First-principles data

r2SCAN meta-GGA gives CoCuAl2 (space group I4/mmm, tetragonal) (-2% uniaxial deformation along [110]) a lattice constant a of 4.013 Å, a lattice constant c of 11.89 Å, a density of 6.123 g/cm³, a mean distance to the nearest neighbour of 2.461 Å, a shortest distance from Al to its first shell of neighbours of 2.453 Å and a longest distance from Al to its first shell of neighbours of 2.973 Å.

r2SCAN meta-GGA predicts that Zr2PdAu3 (space group P4mm, tetragonal) has a lattice constant a of 3.553 Å, a lattice constant c of 8.707 Å, a density of 13.29 g/cm³ and a mean distance to the nearest neighbour of 2.864 Å.

DFT (PBEsol) gives CuP2 (space group P21/c) a lattice constant a of 5.743 Å, a lattice constant b of 4.763 Å, a lattice constant c of 7.434 Å and a cell angle β of 112.84 degrees. As measured, it has a = 5.8, b = 4.806, c = 7.526 Å (X-ray diffraction, on the paper's own axes).

r2SCAN meta-GGA predicts that molybdenum iron boride (space group P4/mbm, tetragonal) has a lattice constant a of 5.773 Å, a lattice constant c of 3.143 Å, a density of 8.539 g/cm³, a mean distance to the nearest neighbour of 2.127 Å, a shortest distance from Mo to its first shell of neighbours of 2.325 Å and a longest distance from Mo to its first shell of neighbours of 2.329 Å. Measurements on it find a = 5.807, c = 3.142 Å (powder) and a density of 8.441 g/cm³.

r2SCAN meta-GGA gives rhombohedral bismuth a lattice constant a of 4.535 Å, a lattice constant c of 12.36 Å, a density of 9.457 g/cm³, a mean distance to the nearest neighbour of 3.073 Å, a shortest distance from Bi to its first shell of neighbours of 3.073 Å and a longest distance from Bi to its first shell of neighbours of 3.629 Å. Experimentally, it has a = 4.546, c = 11.86 Å (hex) and a density of 9.8 g/cm³ (native bismuth).

DFT (PBEsol) predicts that TaNb2MoCo8 (space group P3m1, trigonal) (under 2.5 GPa pressure) has a lattice constant a of 4.669 Å, a lattice constant c of 7.605 Å, a density of 10.80 g/cm³, a mean distance to the nearest neighbour of 2.448 Å, a shortest distance from Mo to its first shell of neighbours of 2.729 Å and a longest distance from Mo to its first shell of neighbours of 2.848 Å.

r2SCAN meta-GGA gives Ba3Ni (space group Cmmm, orthorhombic) a lattice constant a of 6.407 Å, a lattice constant b of 13.87 Å, a lattice constant c of 4.441 Å, a density of 3.961 g/cm³ and a mean distance to the nearest neighbour of 3.071 Å.

r2SCAN meta-GGA predicts that TiV2CrC4 (space group R3m, rhombohedral) (-0.75% equibiaxial strain in (0001)) has a lattice constant a of 2.923 Å, a lattice constant c of 29.05 Å, a density of 5.789 g/cm³, a mean distance to the nearest neighbour of 2.063 Å, a shortest distance from Ti to its first shell of neighbours of 2.119 Å and a longest distance from Ti to its first shell of neighbours of 2.125 Å.

HSE06 hybrid DFT predicts that MgHgS2 (space group Cm, monoclinic) (+1% equibiaxial strain in (001)) has a lattice constant a of 13.73 Å, a lattice constant b of 4.156 Å, a lattice constant c of 6.976 Å, a density of 4.914 g/cm³, a mean distance to the nearest neighbour of 2.484 Å and a shortest distance from Hg to its first shell of neighbours of 2.567 Å.

DFT (PBEsol) predicts that Hf5Os4Co (space group P4/mmm, tetragonal) (+1.5% equibiaxial strain in (001)) has a lattice constant a of 3.266 Å, a lattice constant c of 15.74 Å, a density of 16.94 g/cm³, a mean distance to the nearest neighbour of 2.786 Å, a shortest distance from Co to its first shell of neighbours of 2.752 Å and a longest distance from Co to its first shell of neighbours of 2.752 Å.

r2SCAN meta-GGA predicts that zinc-blende gallium phosphide has a lattice constant a of 5.448 Å, a density of 4.135 g/cm³, a mean distance to the nearest neighbour of 2.359 Å and a shortest distance from Ga to another atom of 2.359 Å. Experiment gives GaP (F-43m) a = 5.45 Å (zincblende, table headed low temperature) and a density of 4.138 g/cm³ (zinc blende).

r2SCAN meta-GGA predicts that Au substituting for Pd (site 1 of 3) in La2Pd4As3P (space group P-4m2) (1 in 16) has a lattice constant a of 4.458 Å, a lattice constant c of 9.773 Å, a mean distance from the doped site to its 4 nearest neighbours of 2.637 Å and a change in volume per atom of 0.570 %.

HSE06 hybrid DFT predicts that lanthanum sulfide (space group C2/m, monoclinic) has a lattice constant a of 7.375 Å, a lattice constant b of 12.71 Å, a lattice constant c of 7.156 Å, a density of 3.930 g/cm³, a mean distance to the nearest neighbour of 2.852 Å and a β of the conventional cell of 109.6 °. Measurements on La2S3 (γ, I-43d) find a density of 4.93 g/cm³.

r2SCAN meta-GGA gives Be2Zn2TeSe3 (space group Pm, monoclinic) (-2% equibiaxial strain in (100)) a lattice constant a of 6.506 Å, a lattice constant b of 3.805 Å, a lattice constant c of 6.650 Å, a density of 5.178 g/cm³, a mean distance to the nearest neighbour of 2.310 Å and a shortest distance from Se to its first shell of neighbours of 2.234 Å.

r2SCAN meta-GGA gives the Nb_Ti defect in BaSrTiSe4 (space group P21/m, monoclinic) (substitution level 1/4) a lattice constant a of 7.166 Å, a lattice constant b of 7.094 Å, a lattice constant c of 8.947 Å, a mean distance from the doped site to its 4 nearest neighbours of 2.446 Å and a change in volume per atom of 0.745 %.

r2SCAN meta-GGA predicts that Cs2NbBr2I4 (space group I4/mmm, tetragonal) has a lattice constant a of 8.227 Å, a lattice constant c of 11.09 Å, a density of 4.540 g/cm³ and a mean distance to the nearest neighbour of 3.000 Å.